hexagonal RbPbGeO3F [P-6m2, #187] by GW (G0W0@r²SCAN) -> computed bandgap energy 5.0 eV
monoclinic SrLa2IrO6 [P2_1/c, #14] by hybrid DFT (HSE06) -> computed bandgap energy 1.6 eV
triclinic C14H10BrN3O3 [P1, #1] by hybrid DFT (HSE06) -> computed bandgap energy 3.0 eV
orthorhombic Sc2Zn2Ga3 [Cmcm, #63] by DFT (r2SCAN) -> computed bandgap energy 0.0 eV
monoclinic Sc2Te2Se [Cc, #9] by GW (G0W0@r²SCAN) -> computed bandgap energy 1.6 eV
Y2Au2In [P4/mbm] by N12-SX -> computed bandgap energy 0.0 eV
SrBaO4 [C2], on the lattice of SrCaO4 by DFT-PBEsol -> computed bandgap energy 3.2 eV
Cd3Zn2Te4Se [Cm] by hybrid DFT (HSE06) -> computed bandgap energy 1.5 eV
monoclinic Ca2FeNbO6 [P2_1/c, #14] by hybrid DFT (HSE06) -> computed bandgap energy 3.5 eV
triclinic Gd3AuO6 [P-1, #2] by hybrid DFT (HSE06) -> computed bandgap energy 3.5 eV
monoclinic Hg2O (mercury(I) oxide) [Cm, #8] by r²SCAN+D4 -> computed bandgap energy 0.0 eV
tetragonal FeCoNi2 [I4/mmm, #139], -1.2% (001) biaxial strain by PBEsol+DMFT -> computed bandgap energy 0.0 eV
tetragonal Ag2Zn2O5 [P4_2mc, #105] by DFT (r2SCAN) -> computed bandgap energy 0.4 eV
hexagonal La7Ga3 [P6_3mc, #186] by DFT (r2SCAN) -> computed bandgap energy 0.0 eV
triclinic CuV2Te2O10 [P-1, #2] by hybrid DFT (HSE06) -> computed bandgap energy 3.0 eV
monoclinic Cd2ScTaO6 [P2_1/c, #14] by DFT (r2SCAN) -> computed bandgap energy 3.3 eV
cubic MgScIrCu [F-43m, #216] by r²SCAN+SOC -> computed bandgap energy 0.0 eV
tetragonal PaRu2Au [P4/mmm, #123] by DFT (r2SCAN) -> computed bandgap energy 0.0 eV
cubic RbTaO3 (rubidium tantalate) [Pm-3m, #221] by LMBJ -> computed bandgap energy 3.5 eV
C12H11CdCl2N5O3 [P-1] by hybrid DFT (HSE06) -> computed bandgap energy 3.2 eV
rhombohedral ZnMn3Fe8O16 [R3m, #160] by hybrid DFT (HSE06) -> computed bandgap energy 1.7 eV
2H-molybdenum ditelluride, +3% shear deformation between [1-100] and [0001] by GW (G0W0@PBEsol) -> computed bandgap energy 1.0 eV [measured: unstrained MoTe2 (2H, P63/mmc): band gap 1.0 eV]
Sr3TiNb4O15 [Pc] by DFT (r2SCAN) -> computed bandgap energy 2.7 eV
trigonal MgPbSnTe3 [P3m1, #156] by rSCAN -> computed bandgap energy 0.3 eV
trigonal Sr3Fe2GaO9 [P-3m1, #164] by hybrid DFT (HSE06) -> computed bandgap energy 0.0 eV
ScFeCo [Imma] by hybrid DFT (HSE06) -> computed bandgap energy 0.0 eV
SrZrO3 [Pnma], on the r2SCAN structure by r²SCANh -> computed bandgap energy 5.2 eV
hexagonal TiCu2P2 [P6_3/mmc, #194] by hybrid DFT (HSE06) -> computed bandgap energy 0.0 eV
monoclinic Rb2Cu2ThSe4 [C2/m, #12] by hybrid DFT (HSE06) -> computed bandgap energy 1.6 eV
monoclinic YAgW2O8 [C2/m, #12] by GW (G0W0@r²SCAN) -> computed bandgap energy 4.9 eV
ZnP3Br2 [I-42d] by hybrid DFT (HSE06) -> computed bandgap energy 3.7 eV
CaSc2Te4 [P2/m] by hybrid DFT (HSE06) -> computed bandgap energy 0.8 eV